First-principles data

Formula & Symmetry & System & Method & Remark & Result & measured \\
\hline
DyFeO3 & Pnma & - & r2SCAN & - & unit-cell parameter a 5.600 angstrom; b 7.587 angstrom; c-axis lattice parameter 5.256 angstrom & a = 5.304, b = 5.598, c = 7.624 Å (orthorhombic perovskite, powder, 300 K, Pbnm setting, x-ray diffraction, on the paper's own axes) \\
Hg$_4$SSe$_2$Te & C2/m & - & r2SCAN & - & avg. NN distance at the Hg site (6 neighbors) 2.899 angstrom & - \\
Cu$_2$CdSiS$_4$ & I$\bar{4}$2m & conduction electrons & HSE06+SOC & - & Seebeck coefficient at 600 K and a carrier concentration of 1e+18 cm⁻³ -396 uV/K; Seebeck coefficient at 600 K and a carrier concentration of 1e+19 cm⁻³ -207 uV/K; Seebeck coefficient at 600 K and a carrier concentration of 1e+20 cm⁻³ -70 uV/K & - \\
SrLaNi2Sb2 & P-3m1 & 121Sb Mössbauer spectrum & r2SCAN & - & δ$_{IS}$ (Sb, rel. to InSb) 2.02 mm/s; eQV_zz(Sb) 2.49 mm/s; principal component of the electric field gradient at the antimony site -5.69 ×10²¹ V/m²; antimony electric field gradient (EFG) asymmetry parameter 0.00 & - \\
melt-quenched amorphous W–Al–Zr–B (68 at.% W, 14 at.% Al, 6 at.% Zr and 12 at.% B) & - & - & r2SCAN & a learned potential made the glass & density 14.693 g/cm^3; average number of nearest neighbors per atom 12.23; average bond length d$_{avg}$ 2.799 angstrom; E$_{form}$ 0.181 eV/atom & - \\
CaMgC$_2$O$_6$ (10$\bar{1}$4)/AlN (10$\bar{1}$0) interface & - & - & r2SCAN+rVV10 & - & interfacial work of separation 1.80 J m⁻²; shortest distance across the interface 1.82 angstrom; interfacial dipole energy -0.62 eV & - \\
Pd$_6$ZnIn & P4/mmm & - & r2SCAN & metallic, and in good metals electrons carry most of the heat & ratio of bulk modulus to shear modulus 5.82; speed of sound (longitudinal) 4.28 km s⁻¹; transverse sound velocity 1.60 km s⁻¹; average speed of sound 1.81 km s⁻¹; Debye temperature T$_D$ 218 K; minimum lattice contribution to the thermal conductivity 0.68 W/(m·K) & - \\
K4Ba8SbAs3O4 & Pm & (121) surface & band alignment in G0W0 (on r2SCAN's bands) & - & surface ionization energy (G0W0) 2.64 eV; surface G0W0 electron affinity 1.00 eV & - \\
In (101)/MgGa$_2$O$_4$ (001) stack & - & - & r2SCAN+rVV10 & this method failed a lab check: a work of adhesion's change between two substrates & interfacial work of separation 0.49 J m⁻²; W$_{adh}$ (upper limit 2 × metal surface energy) 0.49 J m⁻²; wetting angle θ 93 deg & - \\
Ba$_7$Sr$_2$Si$_{12}$O$_{15}$(CN$_2$)$_6$N$_8$ & P1 & - & PBE0 & - & magnetic moment per atom 0.00 μB per atom & - \\
Ba2SrAs2 & P-3m1 & - & RPA@r2SCAN & doubtful: it includes the strain energy of another functional's geometry & energy relative to the composition-weighted average of Sr$_3$As$_2$ and Ba$_3$As$_2$ in their P$\bar{3}$m1 forms 32.72 meV/atom & - \\
Y5Au & C2/m & - & r2SCAN & - & saturation magnetization 0.097 T; spin polarization ratio at the Fermi level 26 % & - \\
BaMn(AsO$_4$)$_2$ & C2/m & at T = 300 K & r2SCAN+U & - & lattice contribution to the thermal conductivity along a within one grain of size 100 nm 1.9 W/(m·K); lattice thermal conductivity along the b axis within a single 100 nm grain 3.3 W/(m·K); lattice thermal conductivity along the c axis within a single 100 nm grain 1.2 W/(m·K) & - \\
InGa$_4$P$_2$Sb$_3$ & R3m & neutral V$_\text{Ga}$ (site 1 of 4), 30-atom supercell, referenced to the pure elements & PBEsol & - & E$_f$ 1.76 eV & - \\
Sc$_3$Mg$_2$Cu$_3$ & Immm & - & r2SCAN & - & plasma frequency 4.46 eV; v$_F$,rms 4.70 ×10⁵ m/s; ρ$_0$ × λ 12.8 ×10⁻¹⁶ Ω m²; min. plasma freq. 4.26 eV; largest principal plasma frequency 4.73 eV; resistivity–mean free path product along the best axis 12.1 ×10⁻¹⁶ Ω m² & - \\
HgFePuO$_6$ & P$\bar{3}$1c & - & r2SCAN+U & - & average Bader volume per Hg atom 17.9 Å^3; average Bader volume per Fe atom 7.7 Å^3; average Bader volume per Pu atom 13.1 Å^3; average Bader volume per O atom 13.4 Å^3 & - \\
CeCuSb$_2$ & P4/nmm & - & r2SCAN & - & theoretical E$_g$ 0.00 eV & - \\
In$_4$As$_2$NP & Cm & - & PBEsol & - & cell volume per atom 23.8 Å3/atom & - \\
LaSnSe & I4/mmm & (100) slab, 6.3 Å thick layer & PBEsol & - & surface formation energy 0.92 J m⁻² & - \\
ZnInON & Pmc2$_1$ & - & r2SCAN+SOC & The undoped crystal's own electrons and holes change the coefficient by 10 μV/K or more up to 10¹⁸ per cm³ at 300 K, up to 10¹⁹ at 600 K and up to 10²⁰ at 900 K, and the second set's often at heavier doping and lower temperature too. Those values, of which some even have their sign reversed, hang on the gap, and on giving electrons and holes the same relaxation time. r2SCAN usually makes a gap too narrow. HSE06 gives these bands a gap of 1.10 eV & intrinsic Seebeck coefficient at room temperature with DOS scattering -236 uV/K; intrinsic Seebeck coefficient at 600 K with DOS scattering -108 uV/K; intrinsic Seebeck coefficient at 900 K with DOS scattering -76 uV/K & - \\
tetragonal Cd$_2$ZnTi & P4/mmm & - & PBEsol & - & lowest optical-branch frequency at the BZ center (negative for an imaginary mode) 88.04 cm-1 & - \\
Rb$_2$Na$_3$Br$_5$ & C2/m & - & r2SCAN+rVV10 shifted to the HSE06 gap & - & E$_{onset}$ (direct absorption, α = 1/μm) 5.34 eV; theoretical absorption threshold measured from the band-gap energy 0.11 eV; E$_{onset}$ (direct absorption, α = 10/μm) 6.18 eV; absorption coefficient at 589 nm from direct transitions 0.00 per μm; limiting efficiency of a 0.5-micrometre-thick solar cell based on the direct absorption spectrum 0.0 % & - \\
C6H22N4OS3Sn & P-1 & - & r2SCAN+rVV10 & - & elastic tensor component C$_{24}$ 1.5 GPa; elastic tensor component C$_{25}$ -0.1 GPa; elastic tensor component C$_{26}$ 1.3 GPa; elastic tensor component C$_{34}$ -1.7 GPa; elastic tensor component C$_{35}$ -0.6 GPa; elastic tensor component C$_{36}$ 0.1 GPa & - \\
CuAl2Cr3Se8 & R3m & at 300 K & r2SCAN & - & frequency at 50% cumulative lattice thermal conductivity 44 cm-1; frequency at 90% cumulative lattice thermal conductivity 89 cm-1 & - \\